Computed values

With DFT-HSE06, we obtain for Cu2FeSiS4 (Pmn2_1) a theoretical band gap Eg of 2.51 eV.
Calculations on GeSi3 (Pmmn) (-1.5% biaxial strain in the (001) plane) with DFT-PBEsol yield a theoretical band gap Eg of 0.29 eV.
Calculations on La3CoGe3 (C2/m) with DFT-HSE06 yield a theoretical band gap Eg of 0.00 eV.
Calculations on Al5NP3As (Imm2) with DFT-HSE06 yield a theoretical band gap Eg of 1.93 eV.
With DFT-HSE06, we obtain for EuYCuSeS2 (Cmcm) a theoretical band gap Eg of 1.50 eV.
With r2SCAN+U, we obtain for NiIn2O4 (P4_122) a theoretical band gap Eg of 1.11 eV.
Calculations on LaPd2Ga (10-10) (R-3m) (7.6 Å film) with DFT-r2SCAN yield a theoretical band gap Eg of 0.00 eV.
Calculations on Li2TlBi (Fm-3m) with DFT-r2SCAN yield a theoretical band gap Eg of 0.12 eV.
With DFT-HSE06, we obtain for LiAg3Mn2O6 (C2/m) a theoretical band gap Eg of 2.03 eV.
With DFT-r2SCAN, we obtain for SrNp2N4 (Cmcm) a theoretical band gap Eg of 0.87 eV.
With DFT-r2SCAN, we obtain for La2MgAg4Sn3 (P-4m2) a theoretical band gap Eg of 0.00 eV.
Calculations on EuLuSi4N7 (P63mc) with DFT-HSE06 yield a theoretical band gap Eg of 2.70 eV.
Calculations on Hf2NbBi (P4/mmm) (on the lattice of Hf2NbSb) with DFT-r2SCAN yield a theoretical band gap Eg of 0.00 eV.
Calculations on CsKSbH (P3m1) with DFT-HSE06 yield a theoretical band gap Eg of 1.57 eV.
With DFT-r2SCAN, we obtain for La2Ni (C2/m) a theoretical band gap Eg of 0.00 eV.
With DFT-HSE06, we obtain for Zn2CrTa2O8 (P-1) a theoretical band gap Eg of 2.58 eV.
With DFT-HSE06, we obtain for CsLi3S2 (P-4m2) a theoretical band gap Eg of 2.77 eV.
With r2SCAN+rVV10, we obtain for NaSn4S8 (C2/m) a theoretical band gap Eg of 0.00 eV.
With DFT-HSE06, we obtain for K2CdGeBr6 (R3) a theoretical band gap Eg of 2.46 eV.
With evGW0@PBEsol, we obtain for Mg2CdO3 (P-3m1) (at 2 GPa) a theoretical band gap Eg of 4.00 eV.
With PBEsol+SOC, we obtain for Ir7In (Fm-3m) a theoretical band gap Eg of 0.00 eV.
Calculations on Sr3SF3 (R-3) with DFT-HSE06 yield a theoretical band gap Eg of 1.54 eV.
Calculations on TiPtSSe3 (Pm) with DFT-r2SCAN yield a theoretical band gap Eg of 0.25 eV.
With DFT-r2SCAN, we obtain for Pt4SiGe3 (Pmm2) (on the lattice of Sn4SiGe3) a theoretical band gap Eg of 0.00 eV.
With r2SCAN+rVV10, we obtain for LiCaGaN2 (P21/c) a theoretical band gap Eg of 2.81 eV.
Calculations on La2AgInSe5 (Cmc2_1) with r2SCAN+rVV10 yield a theoretical band gap Eg of 1.24 eV.
Calculations on LaY2Cu (P4mm) with DFT-r2SCAN yield a theoretical band gap Eg of 0.00 eV.
Calculations on La4CoO8 (Cmmm) with DFT-HSE06 yield a theoretical band gap Eg of 2.39 eV.
Calculations on ThCr2Si2-type GdIr2Si2 with DFT-HSE06 yield a theoretical band gap Eg of 0.00 eV.
Calculations on Cs2PtHgH6 (P-3m1) with DFT-HSE06 yield a theoretical band gap Eg of 3.25 eV.
With DFT-HSE06, we obtain for half-Heusler HfPtGe (F-43m) a theoretical band gap Eg of 1.54 eV.
Calculations on 4H-GaSe (+1.5% shear strain between [1-100] and [11-20]) with HSE06+D3(BJ) yield a theoretical band gap Eg of 1.85 eV. Measurements on GaSe (P63mc) find a band gap of 3.0 eV (film, 2 layers, 77 K, scanning tunnelling spectroscopy).